r2SCAN+U gives alluaudite NaMnFe₂(PO₄)₃ (remark: without LO-TO splitting) a highest Γ-point phonon frequency of 1147 cm⁻¹.
SevenNet-0 (machine-learned potential) gives NiPtF₆ [R-3, rhombohedral] (+1.5% biaxial strain in the (10-10) plane, other dimensions held) (remark: without LO-TO splitting) a highest Γ-point phonon frequency of 580 cm⁻¹.
PBEsol predicts that Sc₂AlN₃ [Immm, orthorhombic] (remark: without LO-TO splitting) has a highest Γ-point phonon frequency of 624 cm⁻¹.
r2SCAN+D3(BJ) gives SrZnAsI [R-3m, rhombohedral] (remark: without LO-TO splitting) a highest Γ-point phonon frequency of 209 cm⁻¹.
r2SCAN predicts that CaGe [Cmcm] (remark: without LO-TO splitting) has a highest Γ-point phonon frequency of 219 cm⁻¹.
r2SCAN gives Fr₂PdH₆ [Fm-3m, cubic] (remark: without LO-TO splitting) a highest Γ-point phonon frequency of 1958 cm⁻¹.
r2SCAN+D3(BJ) gives Bi₂Se₂Te [R3m, rhombohedral] (remark: without LO-TO splitting) a highest Γ-point phonon frequency of 170 cm⁻¹. When Bi2Se2Te (rhombohedral tetradymite-type, R-3m) is measured, the highest zone-centre phonon is 159 cm⁻¹ (300 K, polarised micro-Raman).
MEAM (force field) gives Pt₃Al [Pm-3m, cubic] (-2.4% biaxial strain in the (001) plane) (remark: without LO-TO splitting) a highest Γ-point phonon frequency of 384 cm⁻¹.